Calculated properties

Compound & Symmetry & Case & Method & Result & measured \\
\hline
K2PdBr4 & P4/mmm & - & r2SCAN & fixed-lattice dE_VBM/dT at room temperature 0.70 meV/K; zero-point renormalization of the valence band maximum at fixed lattice parameters 113 meV; VBM renormalization at room temperature without thermal expansion 275 meV & - \\
K2SiO3 & P21/c & - & r2SCAN+rVV10 & volume per atom 16.4 Å³ per atom & volume 16.80 Å³/atom (diffraction) \\
Ag₆AsPO₈ & R3 & - & LDA & electron band mass 0.77 m₀ & - \\
Tl₃Co₂PaO₆ & C2/m & - & r2SCAN+U & volume per atom 15.0 Å³ per atom & - \\
BaSrZn₂Si₂ & P3̄m1 & - & r2SCAN & ⟨V_Bader⟩(Ba) 28.2 Å3; ⟨V_Bader⟩(Sr) 19.9 Å3; ⟨V_Bader⟩(Zn) 21.0 Å3; ⟨V_Bader⟩(Si) 30.9 Å3 & - \\
Ba₂PdO₂F₂ & I4/mmm & (103) surface, outermost layer F, subsurface Ba & r2SCAN & work function Φ 3.66 eV & - \\
cuspidine-type Gd₄Ga₂O₉ & - & - & r2SCAN & volume per atom 14.5 Å³ per atom & - \\
orthorhombic SiS₂ & - & (010) surface, outermost layer S, subsurface Si & r2SCAN+rVV10 & average surface stress (fxx + fyy)/2 (positive in tension) 0.0 N/m & - \\
InSeS & P2₁/c & - & PBEsol & lowest Γ-point phonon frequency excluding acoustic modes (imaginary reported as negative) 34.11 cm^-1; relative permittivity εr (electronic contribution, averaged over directions) 8.665; static refractive index n(0) averaged over directions 2.944 & - \\
beta-SrSi2 & I41/amd & - & r2SCAN & volume-normalised absorption cross-section of a small spherical particle in water over 400–700 nm 23 μm²/μm³; volume-normalised absorption cross-section of a small spherical particle in water over 700–1350 nm 5.4 μm²/μm³ & - \\
rock-salt CaTe & Fm-3m & (210) surface, ending in half a plane of CaTe over CaTe, from the bulk band edges & HSE06 & valence band maximum below the vacuum level 5.01 eV & - \\
PtSnS & Pca2₁ & - & r2SCAN shifted to the HSE06 gap & refractive index at 589 nm for light polarized along a 4.73; refractive index n along [010] at λ = 589 nm 4.81; refractive index for 589 nm light polarised parallel to the c-axis 4.75 & - \\